PtAg2In in I-4m2 was studied in HSE06, where its energy of formation equals -0.26 eV per atom.
Within r²SCAN, BaSrInSn in Amm2 is found to have an energy of formation of -0.71 eV per atom.
Within r²SCAN, ZnCd3S2Se2 in R3m is found to have an energy of formation of -0.66 eV per atom.
Pd2CuAgSn8 in I4/mmm was studied in WC (remark: doubtful: it includes the strain energy of another functional's geometry), where its energy of formation equals -0.21 eV per atom.
CrWO4 in Cmmm was studied in r2SCAN+U, where its energy of formation equals -2.25 eV per atom.
half-Heusler MnNiSb was studied in optB86b-vdW, where its energy of formation equals -0.17 eV per atom.
Within r²SCAN, SrPbTi2O6 in Amm2 is found to have an energy of formation of -2.99 eV per atom.
RaMn(PO4)F2 in P21/c was studied in r2SCAN+U, where its energy of formation equals -2.96 eV per atom.
Li3ScU2S6 in C2/m was studied in r²SCAN, where its energy of formation equals -1.82 eV per atom.
Co2NiGe3 in C2/m was studied in r²SCAN (remark: doubtful: it relaxed to a cell whose proportions differ from the given one's by over 8%), where its energy of formation equals 0.09 eV per atom.
Within GGA-PBEsol, Ge7C in Pmm2 is found to have an energy of formation of 0.26 eV per atom.
Within optB88-vdW, rutile-type nickel difluoride is found to have an energy of formation of -1.89 eV per atom. In the lab, it shows a formation enthalpy of -651 kJ/mol (298 K, thermochemical tables).